Computed values

Within r2SCAN+U shifted to the HSE06 gap, V3O5F in No. 6 is found to have a refractive index extrapolated to infinite wavelength of 3.12, an electronic part of the relative permittivity (ε_el) of 9.73, a RI at 589 nm of 2.55, a Δn (long-wavelength limit) of 0.566, a birefringence value (Δn) at λ = 589 nm of 1.559 and a direct absorption onset at α = 1 μm⁻¹ of 1.10 eV. Within r2SCAN+rVV10 with HSE06 band edges, NiBr2(0001) on top of Cu2MgSiS4(010) is found to have a valence band lineup (NiBr2 measured from Cu2MgSiS4) of -1.26 eV and a conduction band lineup (NiBr2 measured from Cu2MgSiS4) of -1.09 eV. In the lab, BN (hexagonal (layered), P63/mmc) shows a smallest direct gap of 6.42 eV (film, 300 K, photocurrent excitation spectroscopy). Within HSE06 hybrid DFT, c-boron nitride (+3.6% shear strain between [110] and [001]) is found to have a computed smallest direct gap of 9.936 eV, a median optical excitation energy of 14.38 eV, a strain energy of 11.35 meV atom⁻¹ and a shear stress component of 17.36 GPa. Hole-type charge carriers in HoIrSi3 in No. 107 was studied in HSE06 hybrid DFT, where its thermoelectric power at 900 K and a carrier density of 1e+18 cm⁻³ equals 4 μV K⁻¹, its thermoelectric power at 900 K and a carrier density of 1e+19 cm⁻³ equals 4 μV K⁻¹, its thermoelectric power at 900 K and a carrier density of 1e+20 cm⁻³ equals 4 μV K⁻¹ and its thermoelectric power at 900 K and a carrier density of 1e+21 cm⁻³ equals 3 μV K⁻¹. Ti3MoC3 in Cmcm was studied in PET-OMAD-S (machine-learned potential), where its E_f equals -0.77 eV atom⁻¹. Ba6AsTe2I3 in No. 12 was studied in r2SCAN+rVV10, where its Ba 5p orbital occupancy per atom equals 6.0, its centroid of the occupied Ba 5p PDOS (E_F = 0) equals -14.94 eV, its As 4s orbital occupancy per atom equals 1.8, its centroid of the occupied As 4s PDOS (E_F = 0) equals -10.17 eV, its As 4p orbital occupancy per atom equals 5.0 and its centroid of the occupied As 4p PDOS (E_F = 0) equals -2.25 eV. Within r2SCAN meta-GGA, KPt5Ge2 in Immm is found to have a Fermi-level DOS projected onto Pt 5d orbitals (per eV per Pt atom) of 0.32, a Fermi-level DOS projected onto Ge 4s orbitals (per eV per Ge atom) of 0.048 and a Fermi-level DOS projected onto Ge 4p orbitals (per eV per Ge atom) of 0.43. Heusler Ni2MnSn was studied in vdW-DF3-opt2, where its spin moment at the Ni site equals 0.23 Bohr magnetons and its spin moment at the Mn site equals 3.47 Bohr magnetons. Within r2SCAN+rVV10, non-crystalline B28.7Ca14.1O57.2 (remark: a learned potential made the glass) is found to have a harmonic phonon specific heat at 500 K of 1.06 J/(g K) and a harmonic phonon specific heat at 600 K of 1.14 J/(g K). Within r2SCAN+rVV10, Al(NH3)2F3 in No. 12 is found to have an Al 3p orbital occupancy per atom of 0.6, a centre of gravity of the occupied Al 3p states with respect to the top of the valence band of -3.36 eV, a N 2p orbital occupancy per atom of 4.3, a centre of gravity of the occupied N 2p states with respect to the top of the valence band of -3.77 eV, a H 1s orbital occupancy per atom of 0.4 and a centre of gravity of the occupied H 1s states with respect to the top of the valence band of -4.98 eV. FePd6Cu in P4/mmm was studied in r2SCAN meta-GGA, where its Fermi-level DOS projected onto Fe 3d orbitals (per eV per Fe atom) equals 0.62, its Fermi-level DOS projected onto Pd 4d orbitals (per eV per Pd atom) equals 0.83 and its Fermi-level DOS projected onto Cu 3d orbitals (per eV per Cu atom) equals 0.26. Zr3BiTe in No. 129 was studied in r2SCAN+rVV10, where its volume per atom equals 25.5 Å³/atom. Sc3Pt2 in No. 164 was studied in DFT (PBEsol), where its C33 equals 183.3 GPa, its C44 equals 55.93 GPa, its ν (Hill average) equals 0.323, its longitudinal wave speed c_L in a polycrystal equals 4.551 km/s, its speed of sound (shear waves, polycrystal) equals 2.329 km/s and its elastic-constant Debye temperature T_D equals 287.0 K. Within HSE06+SOC, the InxGa1−xAs (x = 0.3125)/InxGa1−xAs (x = 0.1875) interface on GaAs(001) is found to have a conduction band lineup (In0.1875Ga0.8125As measured from In0.3125Ga0.6875As) of 0.102 eV, a valence band lineup (In0.3125Ga0.6875As measured from In0.1875Ga0.8125As) of 0.0544 eV, a computed band gap of In0.3125Ga0.6875As of 0.878 eV and a computed band gap of In0.1875Ga0.8125As of 1.03 eV. Na2PrSmSe4 in P2/m was studied in r2SCAN+rVV10 shifted to the HSE06 gap, where its refractive index extrapolated to infinite wavelength equals 2.40, its electronic part of the relative permittivity (ε_el) equals 5.76, its RI at 589 nm equals 2.59, its Δn (long-wavelength limit) equals 0.139, its birefringence value (Δn) at λ = 589 nm equals 0.190 and its direct absorption onset at α = 1 μm⁻¹ equals 3.24 eV. Within r2SCAN shifted to the HSE06 gap+SOC, Ba8AgBi5 in No. 82 is found to have a refractive index extrapolated to infinite wavelength of 3.57, an electronic part of the relative permittivity (ε_el) of 12.7, a RI at 589 nm of 3.10, a Δn (long-wavelength limit) of 0.272, a birefringence value (Δn) at λ = 589 nm of 0.131 and a direct absorption onset at α = 1 μm⁻¹ of 0.90 eV. Neutral interstitial gallium (Ga_i) in La2Pt3NiGa4 in No. 115 (30-atom cell, from the pure elements) was studied in MACE-MPA-0 (machine-learned potential), where its formation enthalpy equals 1.00 eV. Within r2SCAN meta-GGA, barium metaniobate in No. 55 is found to have a modulus of elasticity in shear of 55 GPa and an E of 144 GPa. Within PET-OMATPES (a learned potential that was trained on r2SCAN), at its own relaxed structure and not DFT's, half-Heusler TiNiSn in F-43m is found to have an E_f of -0.58 eV atom⁻¹. a-CoYFe (atomic ratio Co:Y:Fe = 60:22:18) was studied in r2SCAN meta-GGA (remark: a learned potential made the glass), where its density (d) equals 7.101 g/cm³ and its formation energy E_f equals 0.011 eV atom⁻¹. C22H14Cl2F4N6O2Zn in No. 5 was studied in r2SCAN+rVV10, where its F 2p orbital occupancy per atom equals 5.3 and its centre of gravity of the occupied F 2p states with respect to the top of the valence band equals -5.93 eV. CsNaV2Si4O12 in No. 12 was studied in r2SCAN+U, where its volume per atom equals 12.9 Å³/atom. In2Ga3P4As in R3m was studied in HSE12s, where its volume per atom equals 22.9 Å³/atom. calcium molybdate in No. 141 was studied in r2SCAN meta-GGA, where its rms atomic displacement of calcium per Cartesian direction at 0 K equals 0.049 angstrom, its rms atomic displacement of molybdenum per Cartesian direction at 0 K equals 0.036 angstrom and its rms atomic displacement of oxygen per Cartesian direction at 0 K equals 0.067 angstrom.